Calculated properties

## Ga2AlBN4 [Pm, #6]
vdW-DF results
mean electron effective mass: 0.32 m_e

## InGaN2 [R-3m, #166]
DFT-LDA results
mean electron effective mass: 0.28 m_e

## KC2N3 (potassium dicyanamide) [Amm2, #38]
r2SCAN meta-GGA results
net magnetic moment: 0.00 μB/atom

## ε-titanium(II) hydride, at 6 GPa
DFT (PBEsol) results
change in volume: -3.690 %

## InNbF6 [R-3]
r2SCAN+rVV10 results
computed least direct gap: 2.88 eV

## HfNCl (hafnium chloronitride) [R-3m, #166]
r2SCAN+D4, averaged at 300 K results
mean hole mass: 1.30 mₑ

## LaLuO3 [Pnma]
HSE06 hybrid DFT results
computed band gap: 6.37 eV
measured: optical gap = 5.6 eV (at an unstated temperature, on a single crystal)

## CaLuNi [Cmcm]
r2SCAN meta-GGA results
net magnetic moment: 0.00 μB/atom

## Na2HfF6 (sodium hexafluorohafnate(IV)) [P42/mnm, #136]
r2SCAN meta-GGA results
density: 4.31 g/cm³
energy above competing phases: 13 meV/atom
cohesive energy: 5.18 eV/atom

## SrLa3Bi2 [Immm, #71]
vdW-DF results
remark: doubtful: it includes the strain energy of another functional's geometry
formation energy: -0.65 eV/atom

## AlB2N2P [P3m1, #156], -0.75% biaxial strain in the (0001) plane
r2SCAN meta-GGA results
volume: 9.4 Å³/atom

## Mg3HgSe4 [P-43m]
DFT (PBEsol) results
lowest optical phonon at the zone centre (negative if imaginary): 38.49 cm⁻¹
mean electronic relative permittivity: 6.132
mean lattice thermal conductivity at 300 K: 3.021 W/(m K)
mean lattice thermal conductivity at 300 K with a single isotope of each element: 3.088 W/(m K)
long-wavelength refractive index (mean over directions): 2.476
birefringence (extraordinary less ordinary index): 0.000

## Ag3Au5S4 [P2/m, #10]
DFT (PBEsol) results
computed least direct gap: 0.80 eV

## cubic K2SiF6 [Fm-3m], at 12 GPa
DFT (PBEsol) results
remark: without LO-TO splitting
highest zone-center phonon frequency: 762 cm-1
measured: K2SiF6 (cubic, Fm-3m) at ambient pressure: highest zone-centre phonon = 722 cm⁻¹ (powder, infrared and INS)

## LaIr2As2 [P4/nmm, #129]
r2SCAN meta-GGA results
net magnetic moment: 0.00 μB/atom

## pyrochlore ferric fluoride
r2SCAN+U results
density: 2.69 g/cm³
energy above competing phases: 31 meV/atom
measured: FeF3 (hexagonal): density = 3.52 g/cm³

## NbCoTe2, two-dimensional structure, -2% biaxial strain in its plane
DFT (PBEsol) results
energy relative to the unstrained cell: 8.884 meV/atom
mean in-plane stress, positive in tension: -2.523 N/m

## NaFeF4 (sodium tetrafluoroferrate(III)) [P21212, #18]
r2SCAN+U results
net magnetic moment: 0.00 μB/atom

## B2 RuGa [Pm-3m, #221], on the lattice of RuAl
PET-OMAD-S (machine-learned potential) results
longitudinal speed of sound in a polycrystal: 5.672 km/s
transverse speed of sound in a polycrystal: 2.959 km/s
elastic Debye temperature: 417.6 K

## 3R-WSe2 [R3m]
rev-vdW-DF2 results
volume: 20.7 Å³/atom
measured: WSe2 (P63/mmc): volume = 20.26 Å³/atom (diffraction)

## Cs4Au3F13 [C2, #5]
r2SCAN meta-GGA results
net magnetic moment: 0.00 μB/atom

## LiMn4AsS3 [P3m1, #156]
r2SCAN meta-GGA results
largest atomic moment: 4.18 μB
magnetisation: 0.00 T
lead of parallel spins over the best other order: -175 meV per magnetic atom

## FeOCl-type titanium nitride iodide
r2SCAN meta-GGA results
width of the hyperbolic range of photon energy: 0.00 eV
chroma C*: 3
lightness L*: 66
redness a*: 2
yellowness b*: -3
share of sunlight that a flat surface absorbs: 68 %

## Sr2CmTaO6 [P21/c, #14]
HSE06 hybrid DFT results
computed least direct gap: 4.51 eV